Computed values

## tetragonal GdZr6MoO16 (#97)
DFT-HSE06 results
calculated E_gap: 2.58 eV

## monoclinic Na2PbNpO6 (#14)
DFT-r2SCAN results
highest spin moment in any atom-centred sphere: 1.01 μ_B
average spin splitting in the highest 1 eV of occupied states: 0.014 eV
average spin splitting within 1 eV above the conduction band minimum: 0.009 eV
E(best non-AM order) − E(best AM order): -0.1 meV per magnetic atom

## tetragonal BaAuAl6 (#123)
DFT-r2SCAN results
Ba 5d contribution to N(EF) in states per eV per Ba atom: 0.25
Au 5d contribution to N(EF) in states per eV per Au atom: 0.032
Al 3p contribution to N(EF) in states per eV per Al atom: 0.21

## tetragonal Mg5In8Sn (#82)
DFT-r2SCAN results
real part of the dielectric function at 633 nm: -29
imaginary part of the dielectric function at 633 nm: 26

## orthorhombic InGa18AlN20 (#25), temperature: 300, bands: hse06, carriers: holes, doping: 19
strained cells' levels (r²SCAN, without spin-orbit coupling) results
deformation potential E_def of the valence band: 2.8 eV

## monoclinic Si2GeSn (#8), -1% uniaxial strain parallel to [010]
GFN1-xTB (tight binding) results
elastic strain energy: 0.475 meV per atom
uniaxial stress σ (positive in tension): -0.721 GPa

## monoclinic CrAt2 (#12)
r²SCAN+rVV10 results
Cr-site μ_spin magnitude (incl. SOC): 3.81 μ_B

## hexagonal La3Pd2CuIn3 (#189)
DFT-r2SCAN results
B0: 73 GPa

## Ba3Cu2As4 (C2/m)
r²SCAN+rVV10 results
remark: metallic, and in good metals electrons carry most of the heat
B/G: 1.75
longitudinal sound velocity vL: 3.93 km/s
sound velocity vT (shear mode): 2.24 km/s
average sound speed v_avg: 2.49 km/s
ΘD: 249 K
minimum lattice thermal conductivity: 0.53 W/mK

## beta-tellurium dioxide (#61), Al at the Te position (Al_Te), growth conditions most conducive to defect formation
r²SCAN+rVV10 with HSE06 band edges results
remark: further charges may be stable
E_form (EF at midgap): 1.88 eV

## KSeO3F (P-3m1)
DFT-r2SCAN results
volume per atom: 20.7 Å^3/atom

## TaRuAs (F-43m), As vacancy
r²SCAN with HSE06 band edges results
N_unpaired (q = +1): 0.00
N_unpaired (q = 0): 1
N_unpaired (q = -3): 2

## NbW3(PO4)6 (P1)
r²SCAN+U results
hole effective mass mh* at 17° from [010]: 19 m0
mh* (18° from c*): 27 m0

## tetragonal Zr4RhZn (#123)
DFT-r2SCAN results
root-mean-square displacement of zirconium along the c axis at 298 K: 0.078 Å
r.m.s. amplitude of thermal vibration of Zr transverse to the c-axis at T = 298 K: 0.075 Å
root-mean-square displacement of rhodium along the c axis at 298 K: 0.096 Å
r.m.s. amplitude of thermal vibration of Rh transverse to the c-axis at T = 298 K: 0.107 Å
root-mean-square displacement of zinc along the c axis at 298 K: 0.104 Å
r.m.s. amplitude of thermal vibration of Zn transverse to the c-axis at T = 298 K: 0.100 Å

## tetragonal gallium bismuthide (GaBi) (#129)
r²SCAN+rVV10 results
hyperbolic bandwidth: 0.00 eV
chroma √(a*² + b*²): 11
L*: 80
CIELAB a*: 1
color coordinate b*: -11
minimum principal-axis plasma energy ħω_p,min: 3.16 eV

## orthorhombic BaMn3(PO4)3 (#74)
r²SCAN+U results
specific heat cv at 298 K: 0.553 J/(g K)

## cubic SrAg3Ni4O12 (#204)
r²SCAN+U results
ωp: 2.36 eV
RMS Fermi velocity: 2.78 ×10⁵ m/s
product of resistivity and mean free path: 31.8 ×10⁻¹⁶ Ω m²
spin polarization of the current: 100 %

## trigonal LaPtSbO6(11-20) slab (#149), slab thickness = 10.5 Å
DFT-HSE06 results
E_surf: 1.53 J/m²

## hexagonal Sc3Co2ZnIn3 (#174)
DFT-r2SCAN results
ωp: 2.70 eV
RMS Fermi velocity: 2.65 ×10⁵ m/s
product of resistivity and mean free path: 20.2 ×10⁻¹⁶ Ω m²
smallest principal plasma frequency: 2.36 eV
largest principal plasma frequency: 3.28 eV
product of bulk resistivity and mean free path (ρ0λ) along the optimal axis: 15.4 ×10⁻¹⁶ Ω m²

## film of Pmc2_1 ScAlN2(010) [wurtzite (10-10)] on Pna2_1 ZnSiN2(010), fit 2
r²SCAN+rVV10 results
W_sep: 2.35 J/m²
shortest film–substrate distance: 1.80 Å
potential step due to the interface dipole: -2.24 eV

## monoclinic LiTlCdSe3 (#8)
PBEsol, with HSE06's band energies results
relative contribution of acoustic phonons to the resistivity for conduction electrons, to the nearest 5 per cent: 0.00 %
momentum relaxation time τm of electrons: 52 fs
μn from full matrix elements, maximum over axes: 540 cm2/V·s
abs(S) at ne = 10¹⁸ cm⁻³ (same model): 250 μV K⁻¹
electron density-of-states effective mass (HSE06): 0.16 m0
n-type weighted mobility μn(md*/m0)^(3/2): 34 cm2/V·s

## orthorhombic calcium selenate (CaSeO4) (#64)
DFT-r2SCAN results
electron effective mass: 0.59 m0

## monoclinic Bi2Hg3S2Cl8 (#12), electrons
r²SCAN + SOC results
thermoelectric power at 300 K and a carrier density of 1e+18 cm⁻³: -635 μV K⁻¹
thermoelectric power at 300 K and a carrier density of 1e+19 cm⁻³: -437 μV K⁻¹
thermoelectric power at 300 K and a carrier density of 1e+20 cm⁻³: -243 μV K⁻¹
thermoelectric power at 300 K and a carrier density of 1e+21 cm⁻³: -65 μV K⁻¹

## tetragonal CdZn2STe2 (#119), -3% uniaxial strain parallel to [001]
MACE-MPA-0 (machine-learned potential) results
lowest q = 0 optical phonon frequency ν_opt (minus sign if imaginary): 35.60 1/cm

## triclinic AgBiP2S6 (#2), based on the r²SCAN-rVV10 crystal structure
DFT-HSE06 results
remark: it relaxed far from the starting structure
calculated E_gap: 1.91 eV
lab value: band gap = 1.7 eV (powder, 295 K, diffuse reflectance)

## monoclinic SnPtS4 (#13)
DFT-PBEsol results
formation enthalpy: -0.47 eV per atom

## chalcopyrite AgGaSe2 (I-42d)
DFT-r2SCAN results
∂Pa/∂T at constant strain at 300 K: 1.4 MPa/K
∂Pb/∂T at constant strain at 300 K: 1.4 MPa/K
thermal pressure slope ∂Pth/∂T along c at 300 K: 0.92 MPa/K

## tetragonal FeAlSb (#127)
r²SCAN+rVV10 results
formation enthalpy: 0.02 eV per atom

## cubic Ni3PdGa8 (#221)
DFT-r2SCAN results
lowest q = 0 optical phonon frequency ν_opt (minus sign if imaginary): 103.0 1/cm

## K2NaNbO4 (I-4)
DFT-HSE06 results
calculated E_gap: 5.68 eV

## Cr2SnBi4 (P21/m)
r²SCAN+rVV10 results
theoretical density: 8.87 g/cm3
decomposition energy ΔEd (compound minus competing phases): 69 meV per atom
E_coh per atom: 2.95 eV per atom
D(EF): 0.25 per eV per atom

## monoclinic Rb4TeSeS4 (#8), lattice parameters set to Cs4TeSeS4 values
DFT-HSE06 results
calculated minimum direct band gap: 2.081 eV